DFT results

According to r2SCAN+D4, Al7PAs2Sb4 (space group R3m, no. 160) has an atomic volume of 25.9 A^3/atom.

According to DFT-r2SCAN, LaNiIn3 (space group I-4m2, no. 119) has a lowest q = 0 optical phonon frequency ν_opt (minus sign if imaginary) of -34.53 1/cm.

According to DFT-r2SCAN, BaHfSi3O9 (space group P-6c2, no. 188) (300 K) has a lattice thermal conductivity (kL) of 2.8 W/m·K, a lattice thermal conductivity κl in the absence of isotopic disorder of 2.8 W/m·K, a κ_lat (grain size 100 nm) of 1.9 W/m·K, a thermal diffusivity α (lattice only) of 1.4 mm²/s, an isochoric heat capacity Cv of 1.94 MJ/(m³ K) and a heat-capacity-weighted phonon–phonon linewidth in per cent of frequency of 1.8.

At the DFT-r2SCAN level, MgCu2Au2 (space group C2/m, no. 12) shows a dNN(Cu–Cu) of 2.59 Å, a minimum Cu–Au interatomic distance of 2.68 Å and a minimum Mg–Au interatomic distance of 2.72 Å.

At the DFT-PBEsol level, MgCd2Te3 (space group P-3m1, no. 164) shows a bulk modulus of 54 GPa.

According to DFT-r2SCAN, β-LuAlB4 has an elastic stiffness constant C11 of 541 GPa, an elastic stiffness constant C12 of 69.1 GPa, an elastic stiffness constant C13 of 33.3 GPa, an elastic stiffness constant C22 of 523 GPa, an elastic stiffness constant C23 of 46.3 GPa and an elastic stiffness constant C33 of 364 GPa.

At the DFT-HSE06 level, Ca3Ga2P4 (space group C2/c) shows an electronic dielectric constant of 8.19, a refraction index of 2.86, an optical anisotropy Δn of 0.189, a reflectance R (hν < Eg) of 0.232 and an electronic dipole polarizability of 33.8 Å³ per formula unit.

According to DFT-PBEsol, AgZn2AlSe4 (space group Pm, no. 6) has a lowest q = 0 optical phonon frequency ν_opt (minus sign if imaginary) of 13.09 1/cm.

At the MACE-MPA-0+D3(BJ) (machine-learned potential) level, CuV2O6 (space group P-1, no. 2) shows a lowest q = 0 optical phonon frequency ν_opt (minus sign if imaginary) of 100.5 1/cm.

According to PBE0, Al2Ga3N3As2 (space group C2, no. 5) has a calculated energy band gap of 2.71 eV.

According to r2SCAN+rVV10, Ba2HBr2F (space group P-4m2) has a minimum Ba–F interatomic distance of 2.66 Å, a minimum Ba–H interatomic distance of 2.66 Å and a minimum Ba–Br interatomic distance of 3.38 Å.

At the DFT-r2SCAN level, FeNi4Pt4 (space group I4/mmm, no. 139) shows a m(Fe) of 3.34 μB, a m(Ni) of 0.94 μB and a m(Pt) of 0.36 μB.

At the PET-OMAD-S (machine-learned potential) level, Hf3TiCN3 (space group Pmm2, no. 25) shows a bulk modulus of 244 GPa.

At the HSE06 + SOC level, the interface of SiGe (Ge content 84.375%) with Ge, pseudomorphic on Si0.25Ge0.75(001) shows a conduction band offset Ec(Ge) − Ec(Si0.15625Ge0.84375) of -0.033 eV, a valence band offset Ev(Si0.15625Ge0.84375) − Ev(Ge) of -0.162 eV, a calculated band gap Eg of Si0.15625Ge0.84375 of 0.899 eV and a calculated band gap Eg of Ge of 0.704 eV.

According to DFT-r2SCAN, Ta2RhC (space group R-3m, no. 166) has an absorptive part of the interband relative permittivity at 3 eV of 15 and an absorptive part of the interband relative permittivity at 5 eV of 11.

At the r2SCAN+rVV10 shifted to the HSE06 gap level, C2PCl9 (space group R-3m, no. 166) shows an index of refraction at 589 nm for light polarized perpendicular to the c-axis of 1.94 and a nc(589 nm) of 1.82.

According to r2SCAN+rVV10, NH4Sc(NH3)F4 (space group C2, no. 5) has an energy above the hull (EAH) of 0.0 meV/atom, a cohesion energy of 4.17 eV/atom and a volumetric mass density of 2.18 g/cm3.

At the r2SCAN+rVV10 level, tetragonal AcOBr(001) covered by cubic CdSe(100) shows a W_sep of 0.48 J/m^2, a minimum interfacial distance of 3.01 Å and an interface dipole of -0.06 eV.

At the r2SCAN+rVV10 level, cubic CdTe(110) covered by cubic Sc3InN(100) (remark: this method failed a lab check: work of separation) shows a W_sep of 1.43 J/m^2.

At the DFT-r2SCAN level, ZrTa2C3 (space group Immm, no. 71) shows a Zr 4d electron count per atom (filled states) of 2.9, a Ta 5d electron count per atom (filled states) of 3.6, a C 2p electron count per atom (filled states) of 3.4 and a barycentre of the filled part of the C 2p band referenced to the Fermi energy of -4.36 eV.

According to DFT-r2SCAN, YTaN2 (space group R-3m, no. 166) has a density of states at the Fermi level of 0.32 per eV per atom.

According to DFT-HSE06, a Zn vacancy (VZn) in gahnite (ZnAl2O4) has a zero-phonon line (ZPL) for electron capture at q = -1 of 4.33 eV, a structural relaxation energy after a defect of charge -1 captures an electron of 1.29 eV, a mean phonon energy Eph for capture of an electron by the -1 charge state of 78 meV, a lower-bound estimate of the Huang–Rhys parameter S for electron trapping in charge state -1 of 16.5, a classical ΔEb for nonradiative electron capture at charge -1 of 1.79 eV and a peak photon energy emitted if electron capture by the -1 charge state is radiative of 3.04 eV.

According to DFT-r2SCAN, Fe7Ni5(061) surface (space group Cmmm, no. 65) has a work function of 4.83 eV.

According to DFT-r2SCAN, a H interstitial defect (H_i) in FER-type zeolite SiO2 (space group Immm, no. 71) has an Eb of one added H atom of -2.23 eV, an excess volume of the cell with one added H atom over the pristine cell of -22.9 Å^3 and a Δμ_tot of the cell upon incorporation of a single H atom of 1 μB.

According to r2SCAN+rVV10, MgCdTe2 (space group R3m) has an energy above the hull (EAH) of 2 meV/atom, a cohesion energy of 2.81 eV/atom, a volumetric mass density of 4.79 g/cm3 and a ΔHf (incl. SOC) of -0.762 eV/atom.

According to DFT-r2SCAN, Zr4N3(100) surface (space group C2/m, no. 12) (top layer half a layer of N, then 2 Zr) has a work function of 4.76 eV.

At the r2SCAN+rVV10 shifted to the HSE06 gap level, Gd4ReBr4 (space group P4/ncc, no. 130) shows a calculated onset energy in excess of the band gap Eg of 0.02 eV, a direct absorption onset at α = 10 μm⁻¹ of 0.56 eV, a direct-transition absorption coefficient α(589 nm) of 15 per μm and a η_max of an ideal 0.5 μm thick solar cell (direct transitions only) of 12.8 %.

At the DFT-r2SCAN level, LuN (space group Fm-3m, no. 225) (remark: without LO-TO splitting) shows a top zone-centre optical mode of 226 1/cm. Experimentally, LuN (Fm-3m) has a highest zone-centre phonon of 273 cm⁻¹ (film, far-infrared FTIR).

According to DFT-PBEsol, Fe12Al3Ga (space group Imm2) has an atomic volume of 11.6 A^3/atom.

At the DFT-r2SCAN level, GaNbF6 (space group R-3, no. 148) shows an energy above the hull (EAH) of 74 meV/atom, a cohesion energy of 4.75 eV/atom and a volumetric mass density of 3.27 g/cm3.

At the DSH level, Li2CuPS4 (space group I-42m) shows a calculated lowest direct band-gap energy E_dir of 3.444 eV and a median of the energy distribution of optical transitions of 7.770 eV.

At the DFT-PBEsol level, Mo3Ag (space group Immm, no. 71) shows a bulk resistivity at room temperature of 34.0 μΩ·cm.